First-principles data

r²SCAN predicts that monoclinic CeLi2S3 (C2/m, #12) has a volume of 20 A^3/atom.
r2SCAN+rVV10 gives monoclinic C6H24Br2N4O2 (P21/c, #14) a volume of 9 A^3/atom.
PBEsol predicts that cubic ZnCuPtHf (F-43m, #216) has a volume of 15 A^3/atom.
r²SCAN gives orthorhombic IrNiFe2 (Cmmm, #65) a volume of 12 A^3/atom.
PET-OMat-S (machine-learned potential) gives Ta2WB6 (R-3m) (+1% uniaxial strain along [11-20]) a volume of 9 A^3/atom.
HSE06 predicts that monoclinic Mo2S3 (P21/m, #11) has a volume of 16 A^3/atom. As measured, it has a volume of 16.48 Å³/atom (diffraction).
r²SCAN gives orthorhombic InMg2Ba5 (Pbam, #55) a volume of 46 A^3/atom.
r²SCAN predicts that monoclinic Mo3Nb2 (C2/m, #12) has a volume of 16 A^3/atom.
SCAN gives rhombohedral Sc2PC (R-3m, #166) a volume of 16 A^3/atom.
r2SCAN+rVV10 predicts that monoclinic CuHPO3·2H2O (P21/c, #14) has a volume of 9 A^3/atom. Experimentally, CuHPO3·2H2O (P21/c) has a volume of 9.02 Å³/atom (296 K, diffraction).
r²SCAN predicts that rhombohedral Ga2ZnPtSc4 (R-3m, #166) has a volume of 18 A^3/atom.
r²SCAN gives monoclinic BiSb3O8 (C2, #5) a volume of 13 A^3/atom.
HSE06 predicts that LiBi3SiO7 (P63) has a volume of 14 A^3/atom.
rev-vdW-DF2 predicts that rhombohedral BSe (R-3m, #166) has a volume of 16 A^3/atom.
r²SCAN predicts that rhombohedral Ga12Zn6Pt (R-3, #148) has a volume of 17 A^3/atom.
PBEsol predicts that scheelite-type VYO4 has a volume of 12 A^3/atom. When VYO4 (I41/amd) is measured, the volume is 13.28 Å³/atom (diffraction).